ordered K0.25Na0.75Br (Pm-3m)
functional: PET-OMAD-S (machine-learned potential)
average linear thermal expansion coefficient at 300 K: 44.14 ppm/°C
mode-averaged Grüneisen parameter at T = 300 K: 1.838
heat capacity at constant pressure (300 K): 52.38 J/(mol K)
entropy at 298.15 K: 92.72 J/(mol K)

rock-salt NaCl (Fm-3m), at 6 GPa
functional: PET-OMAD-S (machine-learned potential)
average linear thermal expansion coefficient at 300 K: 18.62 ppm/°C
mode-averaged Grüneisen parameter at T = 300 K: 1.426
heat capacity at constant pressure (300 K): 47.54 J/(mol K)
entropy at 298.15 K: 60.80 J/(mol K)
measured: NaCl (Fm-3m) at ambient pressure: Grüneisen parameter 1.63 (derived from expansion, compressibility and heat capacity), heat capacity 50.5 J/(mol K) (298.15 K, evaluated compilation), standard entropy 17.2 cal/(mol K) (298 K, heat capacity integration); NaCl (rock salt, Fm-3m) at ambient pressure: linear thermal expansion coefficient 40.4 10⁻⁶/K (313 K)

Rb6TeSe2 (Immm)
functional: PET-OMAD-S (machine-learned potential)
average linear thermal expansion coefficient at 300 K: 27.24 ppm/°C
mode-averaged Grüneisen parameter at T = 300 K: 1.253
heat capacity at constant pressure (300 K): 228.96 J/(mol K)
entropy at 298.15 K: 483.03 J/(mol K)

yttrium phosphide (YP) (Fm-3m)
functional: DFT-PBEsol
average linear thermal expansion coefficient at 300 K: 8.945 ppm/°C
mode-averaged Grüneisen parameter at T = 300 K: 1.425
heat capacity at constant pressure (300 K): 46.24 J/(mol K)
entropy at 298.15 K: 55.64 J/(mol K)